Computed values

compound  symmetry  system  functional  remark  result  measured
ZrRhZn  Cmcm, #63  -  r²SCAN  -  convex hull distance ΔE_hull 0.0 meV per atom; E_coh 4.94 eV atom⁻¹; DOS at EF 0.47 per eV per atom; unrenormalized Sommerfeld coefficient γ0 3.33 mJ/(mol K²); density ρ 8.55 g/cm³  -
dititanium monoxide (Ti2O)  P4_2/mnm, #136  -  PBEsol+DMFT  -  γ 5.295 mJ/(mol K²)  -
FrBr2  I4/mmm, #139  -  r²SCAN+rVV10  -  vibrational contribution to the entropy at 50 K 50.7 J/(mol K); vibrational contribution to the entropy at 100 K 93.3 J/(mol K); vibrational contribution to the entropy at 200 K 142.2 J/(mol K); vibrational contribution to the entropy at 298 K 171.6 J/(mol K); vibrational contribution to the entropy at 600 K 223.5 J/(mol K); vibrational contribution to the entropy at 1000 K 261.6 J/(mol K)  -
Ba7PdBi2O2  I4/mmm  -  r²SCAN+rVV10  -  convex hull distance ΔE_hull 77 meV per atom; E_coh 4.08 eV atom⁻¹; DOS at EF 0.41 per eV per atom; unrenormalized Sommerfeld coefficient γ0 11.5 mJ/(mol K²); density ρ 6.19 g/cm³; heat of formation with spin-orbit effects included -1.500 eV atom⁻¹  -
triiodoborane (BI3)  P6_3/m, #176  -  r²SCAN+rVV10  -  vibrational contribution to the entropy at 50 K 56.0 J/(mol K); vibrational contribution to the entropy at 100 K 98.8 J/(mol K); vibrational contribution to the entropy at 200 K 150.8 J/(mol K); vibrational contribution to the entropy at 298 K 184.4 J/(mol K); vibrational contribution to the entropy at 600 K 249.2 J/(mol K); vibrational contribution to the entropy at 1000 K 298.8 J/(mol K)  standard entropy = 227 J/(mol K) (298 K)
ZrFePt2  P4/mmm  -  r²SCAN  -  convex hull distance ΔE_hull 95 meV per atom; E_coh 6.20 eV atom⁻¹; DOS at EF 0.37 per eV per atom; unrenormalized Sommerfeld coefficient γ0 3.52 mJ/(mol K²); density ρ 14.23 g/cm³; heat of formation with spin-orbit effects included -0.757 eV atom⁻¹  -
perovskite YTiO3  -  -  r²SCAN+U  -  vibrational contribution to the entropy at 50 K 4.0 J/(mol K); vibrational contribution to the entropy at 100 K 19.5 J/(mol K); vibrational contribution to the entropy at 200 K 59.0 J/(mol K); vibrational contribution to the entropy at 298 K 94.5 J/(mol K); vibrational contribution to the entropy at 600 K 170.5 J/(mol K); vibrational contribution to the entropy at 1000 K 232.0 J/(mol K)  -
SrCaMgAsP  Cmc2_1, #36  -  PET-OMAD-S (machine-learned potential)  -  min. optical phonon freq. at Γ (imag. as negative) 78.19 cm⁻¹; directionally averaged linear coefficient of thermal expansion (CTE) at 300 K 15.74 10⁻⁶/K; Grüneisen parameter at 300 K 1.274; constant-pressure heat capacity (Cp) at 300 K 118.65 J/(mol K); entropy at 298.15 K 164.25 J/(mol K)  -
Cu2CdGeTe2Se2  Fmm2  -  r²SCAN+rVV10  -  convex hull distance ΔE_hull 30 meV per atom; E_coh 3.29 eV atom⁻¹; DOS at EF 0.006 per eV per atom; unrenormalized Sommerfeld coefficient γ0 0.120 mJ/(mol K²); density ρ 5.93 g/cm³; heat of formation with spin-orbit effects included -0.277 eV atom⁻¹  -
glassy Hf0.64Al0.36O1.82  -  -  r²SCAN+rVV10  a learned potential made the glass  S_vib at T = 300 K 2.18 k_B per atom; zero-point energy per atom 75.0 meV per atom  -
Ca2IrPt3Si4  P-4m2, #115  -  r²SCAN  -  convex hull distance ΔE_hull 0.0 meV per atom; E_coh 5.72 eV atom⁻¹; DOS at EF 0.29 per eV per atom; unrenormalized Sommerfeld coefficient γ0 6.8 mJ/(mol K²); density ρ 9.46 g/cm³; heat of formation with spin-orbit effects included -1.011 eV atom⁻¹  -
YNiB4  I4/mmm  -  r²SCAN  -  CV at 50 K 9.0 J/(mol K); CV at 100 K 32.4 J/(mol K); CV at 200 K 70.8 J/(mol K); CV at 298 K 96.6 J/(mol K); CV at 600 K 130.8 J/(mol K); CV at 1000 K 142.2 J/(mol K)  -
Ca3TeS2  P-3m1, #164  -  r²SCAN+rVV10  -  vibrational contribution to the entropy at 50 K 15.0 J/(mol K); vibrational contribution to the entropy at 100 K 58.2 J/(mol K); vibrational contribution to the entropy at 200 K 136.2 J/(mol K); vibrational contribution to the entropy at 298 K 190.8 J/(mol K); vibrational contribution to the entropy at 600 K 291.6 J/(mol K); vibrational contribution to the entropy at 1000 K 367.2 J/(mol K)  -
InF4  C2/m, #12  -  r²SCAN+rVV10  -  vibrational contribution to the entropy at 50 K 23.0 J/(mol K); vibrational contribution to the entropy at 100 K 54.0 J/(mol K); vibrational contribution to the entropy at 200 K 105.5 J/(mol K); vibrational contribution to the entropy at 298 K 144.5 J/(mol K); vibrational contribution to the entropy at 600 K 223.5 J/(mol K); vibrational contribution to the entropy at 1000 K 285.5 J/(mol K)  -
MgHf  Pmmn, #59  -  r²SCAN  -  convex hull distance ΔE_hull 42 meV per atom; E_coh 4.00 eV atom⁻¹; DOS at EF 0.50 per eV per atom; unrenormalized Sommerfeld coefficient γ0 2.36 mJ/(mol K²); density ρ 7.54 g/cm³; heat of formation with spin-orbit effects included 0.035 eV atom⁻¹  -
Zn4PdO5  P4_2/mmc, #131  -  r²SCAN, harmonic, at constant volume  -  lattice specific heat at 298 K in the harmonic approximation (r2SCAN) 197 J/(mol K)  -
Co3Zn (110) surface  P4/mmm, #123  5.3 Å thick  PBEsol+DMFT  -  γ 91.68 mJ/(mol K²)  -
CoAl3  C2/m, #12  -  r²SCAN  -  convex hull distance ΔE_hull 1 meV per atom; E_coh 4.24 eV atom⁻¹; DOS at EF 0.24 per eV per atom; unrenormalized Sommerfeld coefficient γ0 2.24 mJ/(mol K²); density ρ 4.07 g/cm³  -
Fe4SiGe3  Im-3m  -  PBEsol+DMFT  -  γ 3.960 mJ/(mol K²)  -
AgBi2Se4  C2/m, #12  -  r²SCAN+rVV10  -  convex hull distance ΔE_hull 71 meV per atom; E_coh 3.00 eV atom⁻¹; DOS at EF 0.67 per eV per atom; unrenormalized Sommerfeld coefficient γ0 11.13 mJ/(mol K²); density ρ 7.33 g/cm³; heat of formation with spin-orbit effects included -0.203 eV atom⁻¹  -
ZnGa3Al3  P6_3/m, #176  -  r²SCAN  -  convex hull distance ΔE_hull 137 meV per atom; E_coh 2.83 eV atom⁻¹; DOS at EF 0.37 per eV per atom; unrenormalized Sommerfeld coefficient γ0 6.02 mJ/(mol K²); density ρ 5.09 g/cm³  -
HoNi2Si2  I4/mmm, #139  -  r²SCAN  -  convex hull distance ΔE_hull 0.0 meV per atom; DOS at EF 0.60 per eV per atom; unrenormalized Sommerfeld coefficient γ0 7.05 mJ/(mol K²); density ρ 7.70 g/cm³  -
Ba2CaGa2As4  C2/m, #12  -  r²SCAN+rVV10  -  CV at 50 K 90.0 J/(mol K); CV at 100 K 163.8 J/(mol K); CV at 200 K 205.2 J/(mol K); CV at 298 K 216.0 J/(mol K); CV at 600 K 222.3 J/(mol K); CV at 1000 K 224.1 J/(mol K)  -
rhombohedral alite (C3S) (Ca3SiO5)  -  -  r²SCAN  -  equilibrium volume at 300 K 13.79 Å^3/atom; ρ(300 K) 3.05 g/cm³; bulk modulus without zero-point or thermal effects 108 GPa; bulk modulus K at T = 0 K 104 GPa; bulk modulus K at T = 300 K 103 GPa; heat capacity Cp at 300 K 171.0 J/(mol K)  volume = 13.10 Å³/atom (diffraction), density = 3.22 g/cm³ (rhombohedral), heat capacity = 41.01 cal/(mol K) (hatrurite, 298 K)
NbCo  Cmcm  -  r²SCAN  -  convex hull distance ΔE_hull 69 meV per atom; E_coh 5.64 eV atom⁻¹; DOS at EF 0.41 per eV per atom; unrenormalized Sommerfeld coefficient γ0 1.94 mJ/(mol K²); density ρ 8.78 g/cm³  -
ZrRhAs  Pnma, #62  -  r²SCAN  -  convex hull distance ΔE_hull 0.0 meV per atom; E_coh 5.83 eV atom⁻¹; DOS at EF 0.07 per eV per atom; unrenormalized Sommerfeld coefficient γ0 0.51 mJ/(mol K²); density ρ 9.02 g/cm³  -
Ba2RhPdSn4  Amm2, #38  under an applied pressure of 1.5 GPa  PBEsol+DMFT  -  γ 8.952 mJ/(mol K²)  -
Mg3O2(SeO3)  P-1, #2  -  PET-MAD, harmonic, at constant volume, on a structure that the potential relaxed and DFT didn't  -  lattice specific heat Cv at 298 K (harmonic phonons, ML potential) 168.3 J/(mol K)  -
CaRuSb  P4/nmm  -  r²SCAN  -  convex hull distance ΔE_hull 113 meV per atom; E_coh 4.27 eV atom⁻¹; DOS at EF 0.64 per eV per atom; unrenormalized Sommerfeld coefficient γ0 4.50 mJ/(mol K²); density ρ 6.34 g/cm³; heat of formation with spin-orbit effects included -0.625 eV atom⁻¹  -
AlVO3  P-1, #2  -  r²SCAN+U  -  vibrational contribution to the entropy at 50 K 1.0 J/(mol K); vibrational contribution to the entropy at 100 K 8.0 J/(mol K); vibrational contribution to the entropy at 200 K 35.5 J/(mol K); vibrational contribution to the entropy at 298 K 65.0 J/(mol K); vibrational contribution to the entropy at 600 K 136.5 J/(mol K); vibrational contribution to the entropy at 1000 K 196.0 J/(mol K)  -
Ca2MgPt2  C2/c, #15  -  r²SCAN  -  convex hull distance ΔE_hull 9 meV per atom; E_coh 4.37 eV atom⁻¹; DOS at EF 0.36 per eV per atom; unrenormalized Sommerfeld coefficient γ0 4.20 mJ/(mol K²); density ρ 7.37 g/cm³; heat of formation with spin-orbit effects included -0.896 eV atom⁻¹  -
Sr2CaPt4In3  P-4m2, #115  -  r²SCAN  -  convex hull distance ΔE_hull 86 meV per atom; E_coh 4.37 eV atom⁻¹; DOS at EF 0.50 per eV per atom; unrenormalized Sommerfeld coefficient γ0 11.8 mJ/(mol K²); density ρ 9.20 g/cm³; heat of formation with spin-orbit effects included -0.774 eV atom⁻¹  -